Calculated properties

| crystal | symmetry | functional | result | experiment |
|---|---|---|---|---|
| BN | F-43m | diffusion Monte Carlo on cohesion (with LDA's fixed nodes) | cohesive energy E_coh from diffusion quantum Monte Carlo 6.83 eV per atom | cohesive energy = 309 kcal/mol (cubic, four-coordinate structure) |
| intermetallic La3CoAg | Pnma | r2SCAN | electric field gradient V_zz at Co 12.9 ×10²¹ V/m²; Co-site field-gradient asymmetry parameter 0.22; modulus of the cobalt nuclear quadrupole coupling e²Qq/h 131 MHz; maximum cobalt nuclear quadrupole resonance (NQR) frequency 28.0 MHz; electric field gradient V_zz at Ag 3.73 ×10²¹ V/m²; Ag-site field-gradient asymmetry parameter 0.89 | - |
| wurtzite BP | P63mc | HSE06+SOC | intrinsic charge-carrier density (n_i, 900 K) 1.2e+15 per cm³ | - |
| intermetallic Sc4Mg3Ni | P4/mmm | r2SCAN | ρλ along the worst axis 23.9 ×10⁻¹⁶ Ω m² | - |
| Co3Al2Si3O12 | Ia-3d | r2SCAN | lattice constant a 11.442 Å | a = 11.459 Å (diffraction) |
| Fe2F5·2H2O | C2/c | r2SCAN+U | modulus of rigidity 28.6 GPa; elastic modulus 73.9 GPa; Poisson's ratio ν 0.29; volumetric mass density 2.99 g/cm3; incompressibility K 55.4 GPa; A^U 0.41 | Fe2F5(H2O)2 (Imma): density = 2.94 g/cm³ (single crystal, measured density) |
| ScSiSe3 | R-3 | r2SCAN+rVV10 shifted to the HSE06 gap | calculated blueshift of the absorption onset from the bandgap 0.13 eV; absorption threshold for vertical transitions at α = 10 μm⁻¹ 2.95 eV; α_dir(589 nm) 0.00 per μm; theoretical maximum power conversion efficiency of a 0.5 μm thick solar cell from direct absorption 17.9 % | - |
| AlPSe4 | P-42c | r2SCAN and r2SCAN+rVV10 | highest polar LO phonon frequency 480 cm^-1 | - |